tetragonal HfCuGe2 (No. 129) by r²SCAN -> magnetic moment per atom 0.0 μ_B/atom
α-mercury(II) chromate by r²SCAN+rVV10 -> formation energy from the elements -1.4 eV per atom
monoclinic Ge2SiN4 (No. 11), neutral nitrogen monovacancy (V_{N}) (site 3 of 4), 28-site supercell, all Δμ = 0 relative to the elemental phases by SevenNet-0 (machine-learned potential) -> ΔEf 2.1 eV
FeIn2Se4 (R3m) by r²SCAN+rVV10 -> theoretical density 5.48 g/cm^3, energy above the convex hull of competing phases 72 meV per atom, cohesive energy of the solid 3.52 eV per atom, Fermi-level density of states 0.16 per eV per atom
AuCu I, 9 GPa by r²SCAN -> atomic volume 14 Å³ per atom; vs measured: AuCu (P4/mmm) at ambient pressure: volume = 14.39 Å³/atom (diffraction)
rhombohedral AlB2C (No. 166) by r²SCAN -> magnetic moment per atom 0.0 μ_B/atom
orthorhombic LiO3 (lithium ozonide) (No. 44) by r²SCAN+rVV10 -> formation energy from the elements -0.7 eV per atom
orthorhombic SnGe4Si (No. 44) by GGA-PBEsol -> atomic volume 24 Å³ per atom
NaCuTe2 (I-4m2) by r²SCAN+rVV10 -> formation energy from the elements -0.4 eV per atom
LaNiIn4 (Cmcm) by r²SCAN -> theoretical density 7.91 g/cm^3, energy above the convex hull of competing phases -24 meV per atom, cohesive energy of the solid 3.52 eV per atom, Fermi-level density of states 0.37 per eV per atom
rhombohedral LaYAlGaO6 (No. 146), biaxially strained by -1.5% in the (0001) plane by PBE0@PBE -> computed minimum direct band gap 7.433 eV
ThSb2 (P4/nmm) by r²SCAN+rVV10 -> planar-surface αs 48 %, negative of the ratio of the real to the imaginary part of the permittivity at 1064 nm 0.26, R(1064 nm) 59 %, visible light transmittance of a film 10 nm thick 28 %, reflectance difference between polarizations at 1064 nm 25 points